According to PBEsol, ScHfSi (space group #46) (remark: without LO-TO splitting) has a highest phonon wavenumber at q = 0 (without LO–TO splitting) of 323 cm-1. At the r2SCAN level, MoSi5Ge6 (space group #156) (remark: without LO-TO splitting) shows a highest phonon wavenumber at q = 0 (without LO–TO splitting) of 409 cm-1. According to LDA, Sr6AsN (space group #12) (remark: without LO-TO splitting) has a highest phonon wavenumber at q = 0 (without LO–TO splitting) of 316 cm-1. At the PBEsol level, CaHfGeO5 (space group C2/c) (+3% biaxial strain in the (001) plane) (remark: without LO-TO splitting) shows a highest phonon wavenumber at q = 0 (without LO–TO splitting) of 834 cm-1. At the r2SCAN level, Sr2MnPbTe4 (space group P2/m) (remark: without LO-TO splitting) shows a highest phonon wavenumber at q = 0 (without LO–TO splitting) of 145 cm-1. At the optB88-vdW level, 4H-SnS2 (space group P63mc) (+2.25% shear strain between [1-100] and [11-20]) (remark: without LO-TO splitting) shows a highest phonon wavenumber at q = 0 (without LO–TO splitting) of 334 cm-1. In the lab, unstrained SnS2 (P-3m1) shows a highest zone-centre phonon of 339 cm⁻¹ (single crystal, room-temperature far-infrared reflectivity). According to PBEsol, MgCdTe2 (space group P-4m2) (remark: without LO-TO splitting) has a highest phonon wavenumber at q = 0 (without LO–TO splitting) of 255 cm-1. According to LDA, Sc4As3S (space group Cmmm) (remark: without LO-TO splitting) has a highest phonon wavenumber at q = 0 (without LO–TO splitting) of 293 cm-1. According to r2SCAN+D3(BJ)-ATM, chalcopyrite AgAlSe2 (space group I-42d) (remark: without LO-TO splitting) has a highest phonon wavenumber at q = 0 (without LO–TO splitting) of 365 cm-1. At the r2SCAN+rVV10 level, SnCdP2 chalcopyrite (remark: without LO-TO splitting) shows a highest phonon wavenumber at q = 0 (without LO–TO splitting) of 350 cm-1. According to r2SCAN+rVV10, C16H14K2N6O5 (space group #5) (remark: without LO-TO splitting) has a highest phonon wavenumber at q = 0 (without LO–TO splitting) of 3445 cm-1. At the r2SCAN level, ScYO3 (space group #73) (remark: without LO-TO splitting) shows a highest phonon wavenumber at q = 0 (without LO–TO splitting) of 639 cm-1.